Simulation summary

Calculations on K3Na2TcO6 (space group C2/m) with r2SCAN yield a mean Bader basin volume (K) of 17.8 Å³, a mean Bader basin volume (Na) of 8.2 Å³, a mean Bader basin volume (Tc) of 8.6 Å³ and a mean Bader basin volume (O) of 15.3 Å³. Calculations on holes in trigonal ZnPtTeO₆ (space group P-31c) with HSE06 with spin–orbit coupling yield a Seebeck coefficient at 600 K (doping 1e+18 per cm³) of 828 μV/K, a Seebeck coefficient at 600 K (doping 1e+19 per cm³) of 630 μV/K, a Seebeck coefficient at 600 K (doping 1e+20 per cm³) of 431 μV/K and a Seebeck coefficient at 600 K (doping 1e+21 per cm³) of 231 μV/K. With r2SCAN, we obtain for monoclinic Cu₂SiS₃ a formation energy of -0.55 eV/atom. Calculations on rhombohedral CaNi₂(PO₄)₂ (space group R-3) with r2SCAN+U yield an electron density of states mass of 39 m_e, an effective density of conduction states at 300 K of 6e+21 per cm³, a distance to the next conduction band of its spin of 0.00 eV, a hole mass of 8.2 m_e, a hole density of states mass of 23 m_e and an effective density of valence states at 300 K of 2.7e+21 per cm³. With r2SCAN+rVV10, we obtain for orthorhombic Sr₂MgAs₂ (space group Cmc2₁) a rms displacement along one axis at 0 K (Sr) of 0.045 Å, a rms displacement along one axis at 0 K (Mg) of 0.058 Å and a rms displacement along one axis at 0 K (As) of 0.044 Å. With r2SCAN, we obtain for hexagonal HfAuZn₄ (space group P6/mmm) a bulk modulus of 120 GPa. With r2SCAN, we obtain for the (010) face of monoclinic BaPt₂Sn₂ (space group P2₁/m) (BaPt₂Sn₂-terminated, with BaPt₂Sn₂ beneath) a surface energy of 0.82 J/m2. Calculations on rhombohedral RbKLiAs (space group R3m) with r2SCAN+rVV10 yield a nearest neighbours (Li–As) of 2.83 Å, a nearest neighbours (K–Li) of 3.28 Å and a nearest neighbours (Rb–As) of 3.48 Å. Calculations on rhombohedral Sc₃InS₆ (space group R3) with HSE06 yield a net magnetic moment of 0.00 μB/atom. With r2SCAN+U, we obtain for BiCrWO6 (space group P42nm) a bulk over shear modulus of 2.44, a longitudinal sound speed of 5.90 km/s, a transverse sound speed of 3.04 km/s, a mean sound speed of 3.40 km/s, a Debye temperature of 438 K and a minimum lattice thermal conductivity of 1.2 W/(m K). With r2SCAN+rVV10, we obtain for monoclinic Rb₂CeYSe₄ (space group P2/m) a mean Bader charge (Rb) of 0.79 e, a mean Bader charge (Ce) of 1.81 e, a mean Bader charge (Y) of 1.98 e and a mean Bader charge (Se) of -1.34 e. Calculations on Ca3PdAl3 (space group C2/m) with r2SCAN yield an electrons per atom (filled shells, Pd 4d) of 9.5, a band centre from the Fermi level (filled shells, Pd 4d) of -3.67 eV, an electrons per atom (filled shells, Al 3p) of 2.7 and a band centre from the Fermi level (filled shells, Al 3p) of -1.90 eV. With r2SCAN, we obtain for A15 Ti₃Hg (space group Pm-3n) a volume of 17.3 Å³/atom. In the lab, it shows a volume of 17.44 Å³/atom (diffraction). Calculations on rhombohedral K₂BaCr₂O₈ (space group R-3m) with r2SCAN yield a rms displacement at 298 K (O, c) of 0.149 Å and a rms displacement at 298 K (O, perpendicular to c) of 0.163 Å. Calculations on interstitial Ag in AgI3O8 (space group Pnc2) with HSE06 yield a transition level above valence band (+1/-1) of 2.10 eV and a transition level below conduction band (+1/-1) of 1.63 eV. Calculations on BaHf4(PO4)6 (space group R-3) with r2SCAN yield a bulk modulus of 63 GPa. With r2SCAN, we obtain for orthorhombic Ba₅RhAu₂O (space group Cmc2₁) a mean Bader charge (Ba) of 1.16 e, a mean Bader charge (Rh) of -1.64 e, a mean Bader charge (Au) of -1.36 e and a mean Bader charge (O) of -1.45 e. With r2SCAN+rVV10, we obtain for C8H16N2O8S2 (space group P21/c) a mean Bader charge (C) of 0.28 e, a mean Bader charge (H) of 0.22 e, a mean Bader charge (O) of -1.40 e, a mean Bader charge (N) of -1.35 e and a mean Bader charge (S) of 4.04 e. With r2SCAN+rVV10 shifted to the HSE06 gap, we obtain for triclinic C₁₄H₂₁NO₃Si (space group P-1) a refractive index at 589 nm (at 44° from c) of 1.56, a refractive index at 589 nm (at 23° from a) of 1.79 and a refractive index at 589 nm (at 53° from c) of 1.87. With r2SCAN, we obtain for hexagonal Zr₄GaC₂P (space group P-6m2) a states at the Fermi level per eV per atom of its element (Zr 4d) of 0.54, a states at the Fermi level per eV per atom of its element (Ga 4s) of 0.019, a states at the Fermi level per eV per atom of its element (Ga 4p) of 0.22, a states at the Fermi level per eV per atom of its element (C 2p) of 0.060 and a states at the Fermi level per eV per atom of its element (P 3p) of 0.13. Calculations on the junction between β-Al₁.₂₅In₀.₂₅Ga₀.₅O₃ and β-Ga₂O₃, (001) orientation, at the in-plane lattice constant of β-Ga₂O₃ with a dielectric-dependent hybrid with spin–orbit coupling yield an electron barrier from the first layer into the second of -0.651 eV, a calculated first layer's gap of 5.923 eV and a calculated second layer's gap of 5.041 eV. With r2SCAN, we obtain for BaIn4 (space group C2/m) an electrons per atom (filled shells, Ba 5p) of 5.9, a band centre from the Fermi level (filled shells, Ba 5p) of -14.13 eV, an electrons per atom (filled shells, In 5s) of 1.2, a band centre from the Fermi level (filled shells, In 5s) of -5.52 eV, an electrons per atom (filled shells, In 5p) of 2.2 and a band centre from the Fermi level (filled shells, In 5p) of -2.76 eV. With HSE06, we obtain for the (100) face of melilite-type Sr₂ZnGe₂O₇ (terminated by half a plane of ZnO, with O beneath, from the bulk band edges) a surface ionization energy of 7.34 eV. With HSE06, we obtain for hexagonal Li₃Zn (space group P6₃/mmc) a density of states within about 0.2 eV of the Fermi level of 0.337 states/eV per atom.